When SiC (moissanite, P63mc) is measured, the density is 3.22 g/cm³ (single crystal). When SiC (phase not stated) is measured, the cohesive energy is 6.15 eV per atom.
Task: estimate the r2SCAN result for 36H-silicon carbide (P3m1).
Answer: mass per unit volume 3.22 g/cm³, E_hull (compound itself excluded from the hull) -300 meV atom⁻¹ and cohesive energy (E_coh) 6.44 eV atom⁻¹

Q: What does RPA+ on HSE06's orbitals give for silicon diffusing interstitially in bulk 2H-tungsten diselenide (+2 charge state) (remark: The program warned of gap_may_close; this method missed its lab check)?
A: The activation energy for migration in the (0 0 1) plane is 1.14 eV.

Q: What does r²SCAN+SOC give for Sr2UMgO6 (Fm-3m)?
A: The theoretical band-gap energy is 2.0 eV.

Q: What does r²SCAN+U give for ZnNiTi(PO4)3 (R3c)?
A: The ΔHf is -2.3 eV atom⁻¹.

Q: What does r²SCAN with HSE06 band edges give for a carbon dopant on an oxygen site (C_O) in tetragonal arsenic pentoxide (8b site (0.02, 0.76, 0.67)) (remark: further charges may be stable)?
A: The no-phonon line energy for hole trapping by the defect in charge state -2 is 2.87 eV, the dFC (hole capture, initial charge state -2) is 0.78 eV, the ⟨ħω⟩ (h⁺ capture, initial q = -2) is 65 meV, the lower-bound Huang-Rhys factor for capture of a hole by the defect with charge -2 is 12.1, the classical activation energy for non-radiative capture of a hole by the defect with charge -2 is 1.39 eV and the PL peak position for radiative hole capture by the -2 charge state is 2.09 eV.

As measured, Ba2La2ZnW2O12 (R-3) has a band gap of 3.75 eV (powder, diffuse reflectance).
Task: estimate the GW (G0W0 from r²SCAN) result for Ba2La2ZnW2O12 (R-3).
Answer: theoretical minimum direct band gap 5.21 eV, Z factor at the valence band edge 0.77, QP weight at the CBM 0.80, theoretical band gap with SOC 5.15 eV and theoretical lowest direct bandgap including spin-orbit interaction 5.15 eV

Task: estimate the HSE06 result for Au6ZnGe2 (C2/m).
Answer: theoretical band-gap energy 0.0 eV

Task: estimate the r²SCAN+D3(BJ)-ATM result for Cd4SnSiO8 (I-4).
Answer: static dielectric constant ε0 16

Task: estimate the r2SCAN result for ZrPtGe (F-43m) (temp. 300 K).
Answer: cubic-to-harmonic force ratio in percent at classical thermal displacements 13, percent of heat-carrying phonon scattering due to four-phonon processes 3 and percentage contribution of tunneling to thermal conductivity 1

Q: What does r²SCAN+U give for In3CrO6 (P21/c)?
A: The per-atom electron population of the occupied O(2p) states is 4.9 and the occupied O 2p band center relative to the valence band maximum is -2.99 eV.

Task: estimate the r²SCAN shifted to the HSE06 gap result for LiLa4RhO8 (Cmmm).
Answer: RI (long-wavelength limit) 2.17, electronic dielectric constant 4.70, refractive index at a wavelength of 589 nm 2.26, optical anisotropy Δn in the long-wavelength limit 0.206, Δn at 589 nm 0.256 and photon energy at which the direct absorption coefficient reaches 1 μm⁻¹ 1.86 eV

Task: estimate the r²SCAN+U result for ZnCoF4 (P21/c).
Answer: average on-site force constant of Zn 175 N/m, average on-site force constant of Co 209 N/m and average on-site force constant of F 113 N/m

Task: estimate the r2SCAN result for Hf2V4Zn3C3 (C2/c).
Answer: per-atom electron population of the occupied Hf(5d) states 3.2, hafnium 5d band centre (filled states only, Fermi level at zero) -2.81 eV, per-atom electron population of the occupied V(3d) states 3.9, vanadium 3d band centre (filled states only, Fermi level at zero) -2.39 eV, per-atom electron population of the occupied Zn(3d) states 9.9 and zinc 3d band centre (filled states only, Fermi level at zero) -7.18 eV

Measurements on GdPd (Cmcm) find a volume of 22.41 Å³/atom (diffraction).
Q: What does HSEsol give for GdPd (Cmcm)?
A: The average volume per atom is 22 Å^3/atom.

Task: estimate the r2SCAN result for a (10-2) slab of BiTa3O9 (P21/m) (outermost layer 2 O, subsurface 2 O and O, from the bulk band edges).
Answer: surface ionization potential 7.9 eV

Task: estimate the r²SCAN+rVV10 result for Mo5NiP2 (P1) (no spin).
Answer: ΔHf -0.4 eV atom⁻¹

Task: estimate the r²SCAN + spin-orbit coupling result for K3Ag2PdF9 (P-3m1).
Answer: magnitude of the valence-band spin splitting 0.00 meV, valence-band spin-splitting strength αv 0.00 eV Å, CB spin splitting 0.00 meV and linear spin-splitting coefficient of the conduction band 0.00 eV Å

Q: What does r²SCAN with HSE06 band edges give for Cl on O's site in Sr3GeO5 (P4/ncc) (site 4c at 0.25 0.25 0.29, in the growth that favours it most) (remark: further charges may be stable)?
A: The charge-state +1 formation energy (EF at the VB maximum) is -2.50 eV.

Q: What does r2SCAN give for Y3MgRuIr2Zn2 (Amm2)?
A: The main component Vzz of the EFG tensor at Mg is -0.98 ×10²¹ V/m², the Mg-site field-gradient asymmetry parameter is 0.29, the abs(CQ) for Mg is 4.70 MHz, the highest zero-field quadrupole resonance frequency of the Mg nuclei is 1.39 MHz and the main component Vzz of the EFG tensor at Ru is -4.24 ×10²¹ V/m².

Task: estimate the r²SCAN+rVV10 result for tetragonal CaMoO4(001) on monoclinic Bi2O3(010).
Answer: W_sep 0.413 J/m2, shortest nearest-neighbor distance across the interface 2.33 Å and potential step due to the interface dipole 0.270 eV

Q: What does r2SCAN give for platinum pyrophosphate (PtP2O7) (P21/c)?
A: The ΔHf is -1.8 eV atom⁻¹.

Task: estimate the the study of a defect (r²SCAN+rVV10, against HSE06's band edges) result for Se on As's site in CuAu-I ordered InGaAs2 (P-4m2).
Answer: defect formation energy (DFE) with EF at the center of the band gap, under defect-favoring growth conditions 0.09 eV

Q: What does r2SCAN give for CuSCN (P63mc)?
A: The powder SHG coefficient is 15.4 pm/V, the maximum SHG coefficient d for parallel pump and harmonic polarizations is 37.7 pm/V and the Miller's delta is 0.333 pm/V.

Task: estimate the HSE06 + spin-orbit coupling result for electrons in KNaS (Pnma).
Answer: largest ratio of power factor to scattering time at 300 K 2.3 ×10¹⁰ W/(m K² s), largest ratio of power factor to scattering time at 600 K 6.2 ×10¹⁰ W/(m K² s) and largest ratio of power factor to scattering time at 900 K 11 ×10¹⁰ W/(m K² s)

Task: estimate the r2SCAN result for FeCr2Se4 (C2/m).
Answer: Pugh's ductility index (B/G) 1.61, longitudinal wave speed cL 4.52 km s⁻¹, transverse wave speed cT 2.64 km s⁻¹, mean acoustic wave velocity 2.92 km s⁻¹, Debye characteristic temperature 324 K and κL,min 0.75 W/(m·K)

Q: What does r2SCAN give for Tl3SbO7 (Cmcm)?
A: The C_abs/V of a small sphere in water (400–700 nm) is 7.3 μm²/μm³ and the C_abs/V of a small sphere in water (700–1350 nm) is 2.0 μm²/μm³.

Q: What does PBEsol give for perovskite potassium tantalate (ε_biax = +1.5% in the (110) plane, all other strains zero)?
A: The E_strained − E_unstrained is 7.888 meV atom⁻¹ and the average in-plane stress (tensile positive) is 6.785 GPa.

Q: What does r2SCAN give for Y3Cu4Zn4 (Immm)?
A: The Fermi-level DOS projected onto Y 4d orbitals (per eV per Y atom) is 1.43, the Fermi-level DOS projected onto Cu 3d orbitals (per eV per Cu atom) is 0.098 and the Fermi-level DOS projected onto Zn 3d orbitals (per eV per Zn atom) is 0.013.

Q: What does r2SCAN give for Ra2CmOsO6 (Fm-3m)?
A: The main component Vzz of the EFG tensor at Ra is 0.00 ×10²¹ V/m², the Vzz(Cm) is 0.00 ×10²¹ V/m², the main component Vzz of the EFG tensor at Os is 0.00 ×10²¹ V/m², the main component Vzz of the EFG tensor at O is 5.41 ×10²¹ V/m², the O-site field-gradient asymmetry parameter is 0.00 and the abs(CQ) for O is 3.35 MHz.

Q: What does r2SCAN give for potassium peroxide (K2O2) (Cmce)?
A: The average on-site force constant of K is 54 N/m and the average on-site force constant of O is 153 N/m.

Task: estimate the r²SCAN with HSE06 band edges result for a vacancy on the oxygen sublattice (V_O) in titanite (calcium titanium silicate) (C2/c) (site multiplicity 4, Wyckoff letter e, coordinates 0 0.07 0.25) (remark: further charges may be stable).
Answer: no-phonon line energy for hole trapping by the defect in charge state +1 3.82 eV, dFC (hole capture, initial charge state +1) 1.01 eV, ⟨ħω⟩ (h⁺ capture, initial q = +1) 94 meV, lower-bound Huang-Rhys factor for capture of a hole by the defect with charge +1 10.8, classical activation energy for non-radiative capture of a hole by the defect with charge +1 1.94 eV and PL peak position for radiative hole capture by the +1 charge state 2.81 eV

Task: estimate the r²SCAN+rVV10 result for La6CoPt2Br3 (C2/m).
Answer: per-atom electron population of the occupied La(5d) states 2.1, lanthanum 5d band centre (filled states only, Fermi level at zero) -2.31 eV, per-atom electron population of the occupied La(4f) states 0.2, lanthanum 4f band centre (filled states only, Fermi level at zero) -2.34 eV, per-atom electron population of the occupied Co(3d) states 7.9 and cobalt 3d band centre (filled states only, Fermi level at zero) -1.86 eV